Computed values

CaIn2Te4 [I4/m] by HSE06 hybrid DFT -> calculated minimum direct band gap 2.26 eV, bandgap calculated with spin–orbit coupling (SOC) 1.43 eV, calculated minimum direct band gap with spin-orbit coupling 2.16 eV
CeSeBr [P21/c] by HSE06 hybrid DFT -> calculated minimum direct band gap 3.28 eV
AgSbTeS [Pnma] by HSE06 hybrid DFT -> calculated minimum direct band gap 0.93 eV, bandgap calculated with spin–orbit coupling (SOC) 0.77 eV
K3CeF7 [Cm] by HSE06 hybrid DFT -> calculated minimum direct band gap 5.17 eV, bandgap calculated with spin–orbit coupling (SOC) 5.05 eV, calculated minimum direct band gap with spin-orbit coupling 5.05 eV
KNaTiF6 [P312] by HSE06 hybrid DFT -> calculated minimum direct band gap 7.34 eV, bandgap calculated with spin–orbit coupling (SOC) 7.32 eV
KLaSiSe4 [P21] by HSE06 hybrid DFT -> calculated minimum direct band gap 3.13 eV, bandgap calculated with spin–orbit coupling (SOC) 2.94 eV
BaLaMgNbO6 [F-43m] by HSE06 hybrid DFT -> calculated minimum direct band gap 4.77 eV, bandgap calculated with spin–orbit coupling (SOC) 4.76 eV
PbSe [Cmcm] by r2SCAN+rVV10 -> calculated minimum direct band gap 1.17 eV, bandgap calculated with spin–orbit coupling (SOC) 0.69 eV; vs expt.: PbSe (phase not stated): band gap 0.27 eV (300 K, direct, at L point); PbSe (rocksalt, Fm-3m): smallest direct gap 0.29 eV (300 K, direct)
CaAlC2 [P1] by r2SCAN+rVV10 -> calculated minimum direct band gap 0.12 eV
CuInW2O8 [C2/c] by HSEsol -> calculated minimum direct band gap 2.05 eV, bandgap calculated with spin–orbit coupling (SOC) 1.97 eV, calculated density 8.16 g/cc, energy relative to the most stable decomposition products 0 meV atom⁻¹
C15H17N5O2 [P-1] by HSE06 hybrid DFT -> calculated minimum direct band gap 4.64 eV, bandgap calculated with spin–orbit coupling (SOC) 4.64 eV
Ca2CrO3(PO4) [Cm] by HSE06 hybrid DFT -> calculated minimum direct band gap 2.44 eV
LaPa7O19 [P-6c2] by HSE06 hybrid DFT -> calculated minimum direct band gap 4.79 eV
Bi(CO3)F [P-62m] by HSE06 hybrid DFT -> calculated minimum direct band gap 4.89 eV, bandgap calculated with spin–orbit coupling (SOC) 4.06 eV, calculated minimum direct band gap with spin-orbit coupling 4.06 eV
C16H15N3O [P-1] by HSE06 hybrid DFT -> calculated minimum direct band gap 3.51 eV, bandgap calculated with spin–orbit coupling (SOC) 3.50 eV
Y3InO6 [Cmc21] by HSE06 hybrid DFT -> calculated minimum direct band gap 4.14 eV, bandgap calculated with spin–orbit coupling (SOC) 4.04 eV; vs expt.: Y1.5In0.5O3 (alloy, Ia-3): band gap 4.7 eV (film, UV-vis transmission)